Task: estimate the HSE06 with spin-orbit coupling result for Bi2Ge2TeSe4 (P-3m1, #164).
Answer: computed E_gap 0.5 eV

Q: What does DFT (PBEsol) give for InSbNAs (P3m1, #156) (keeping the InGaNAs lattice)?
A: The density of states within about 0.2 eV of the Fermi energy is 0.352 states/eV per atom.

Task: estimate the DFT (PBE) result for GdY3O6 (P-1, #2).
Answer: maximum local magnetic moment 6.78 μB, saturation magnetic polarisation J_s 0.00 T and energetic preference for ferromagnetism over the lowest-lying alternative ordering -4 meV per magnetic atom

Q: What does MACE-MPA-0 (machine-learned potential) give for Nb2CSn MAX phase (P63/mmc)?
A: The cell volume per atom is 16 Å³ per atom.

Task: estimate the DFT (PBE) result for Sb substituting for Ge (site 1 of 2) in HfSnGe2O8 (I-4) (1 in 8) (remark: doubtful: the moment doesn't fit the electron count, so bands are partly filled on this k-mesh).
Answer: computed widest gap in the density of states around E_F 1.747 eV and computed HOMO-LUMO gap 0.000 eV

Task: estimate the DFT (r2SCAN) result for Pt3Al5Si (P4/nmm, #129).
Answer: cell volume per atom 17 Å³ per atom

Task: estimate the DFT (r2SCAN) result for Ir2WGa (Pmmn, #59) (non-spin-polarized).
Answer: density ρ 18.15 g/cc, cohesive energy E_c 6.45 eV atom⁻¹ and DOS at the Fermi level 0.79 per eV per atom

Q: What does PET-OMAD-S (machine-learned potential) give for Li2CuP (P63/mmc, #194)?
A: The G_VRH is 46.67 GPa, the Hill-averaged Young's modulus is 112.0 GPa, the C11 is 176.6 GPa, the C12 is 42.40 GPa, the C13 is 16.76 GPa and the C33 is 91.00 GPa.

In experiments on unstrained ScS (Fm-3m), the volume is 17.23 Å³/atom (diffraction).
Task: estimate the PET-MAD-S 1.6 (machine-learned potential) result for rock-salt ScS (Fm-3m, #225) ((111) biaxial strain, ε = +2%).
Answer: cell volume per atom 18 Å³ per atom

Task: estimate the DFT (r2SCAN) result for BaTh(BO3)2 (R-3).
Answer: magnetic moment per atom 0.0 Bohr magnetons per atom

Experiment gives ZnTe (F-43m) a volume of 28.08 Å³/atom (diffraction).
Task: estimate the Stillinger-Weber (force field) result for ZnTe (F-43m).
Answer: cell volume per atom 28 Å³ per atom

Q: What does mBJ give for the neutral N self-interstitial in Ge3N4 (I-43d, #220) (28-atom host supercell) (remark: doubtful)?
A: The computed widest gap in the density of states around E_F is 1.562 eV.

Q: What does r2SCAN+D4 give for NO3Cl (P21, #4)?
A: The density ρ is 1.97 g/cc.

Task: estimate the DFT (LDA) result for a sheet of r-BN (R3m, #160) (1L).
Answer: cleavage energy E_cl 0.2 J/m²

Q: What does DFT (r2SCAN) give for BaSrSiO4 (Pnma, #62)?
A: The magnetic moment per atom is 0.0 Bohr magnetons per atom.

Q: What does HSE06 defect energies with PBEsol corrections give for Cu2O containing 10^17 Li atoms/cm³, grown at 688 °C and anion richness 1 (0 = anion-poor, 1 = anion-rich)?
A: The acceptor level E_A is 0.145 eV.